Simulation summary

| crystal | symmetry | system | theory | remark | result | expt. |
|---|---|---|---|---|---|---|
| AlZnK$_{2}$F$_{7}$ | Imma, #74 | - | a hybrid's calculation of manganese's light (HSE06 ΔSCF on r2SCAN+U's structure, scaled to measurement) | - | E$_{em}$(Mn²⁺) 2.293 eV | - |
| AuPtLaAl | R3m, #160 | - | vdW-DF-C09 | doubtful: it includes the strain energy of another functional's geometry | formation energy from the elements -0.9 eV/atom | - |
| high-pressure clinoenstatite (MgSiO3) | C2/c | - | r2SCAN | - | shear modulus μ 84.1 GPa; Young's modulus (Y) 205 GPa; Poisson ratio 0.22; density 3.30 g cm⁻³; B 112 GPa; universal anisotropy factor A$_{U}$ 0.72 | bulk modulus = 104 GPa (clinoenstatite HP-C2/c, high-pressure phase); MgSiO3 (enstatite, orthorhombic, Pbca): density = 3.21 g/cm³; MgSiO3 (enstatite, orthorhombic pyroxene): shear modulus = 75.7 GPa (298 K, isotropic average); MgSiO3 (orthorhombic): Poisson's ratio = 0.216 (single crystal, 298 K, Hill average from single-crystal elastic constants, Brillouin scattering); MgSiO3 (phase not stated): Young's modulus = 90 GPa (ceramic) |
| RhCuK$_{2}$Br$_{6}$ | Fm$\bar{3}$m, #225 | - | r2SCAN+rVV10 | - | formation energy from the elements -1.0 eV/atom | - |
| Pd8AlSi2 | C2/m | - | r2SCAN | - | real part ε$_{1}$ of the complex permittivity for 633 nm light -2.7; imaginary relative permittivity (2nk) at 633 nm 18 | - |
| In$_{2}$Ca$_{8}$SiN$_{4}$ | Ibam, #72 | - | r2SCAN shifted to the HSE06 gap | - | theoretical onset–gap separation (E$_{onset}$ − E$_{gap}$) 0.17 eV; absorption threshold for vertical transitions at α = 10 μm⁻¹ 0.79 eV; 589 nm absorption coefficient due to k-conserving transitions 52 per μm; ideal solar cell efficiency for a 0.5 μm thick absorber with direct absorption only 10.7 % | - |
| InGa2AlO6 | R-3 | at 10 GPa | PBEsol | doubtful | lattice thermal conductivity parallel to c (300 K) 7.853 W/(m K) | - |
| CuGaO2 | Pna21 | -2.4% uniaxial strain along [001] | PBEsol | - | atomic volume 12 Å³/atom | unstrained CuGaO2 (Pna21): volume = 11.90 Å³/atom (293 K, diffraction) |